DFT results

| crystal | space group | case | theory | volume [Å³ per atom] | expt. |
|---|---|---|---|---|---|
| In5GaN6 | P31m | +3% uniaxial strain along [1-100] | PET-OMAD-S (machine-learned potential) | 14.9 | - |
| lithium nickel aluminum oxide (Li5Ni8Al5O18) | Pm | - | r2SCAN+U | 8.8 | - |
| SrAg5 intermetallic | P6/mmm | - | DFT-PBE | 22.3 | volume 21.29 Å³/atom (diffraction) |
| GaAlP2 | P-4m2 | - | DFT-PBEsol | 20.3 | - |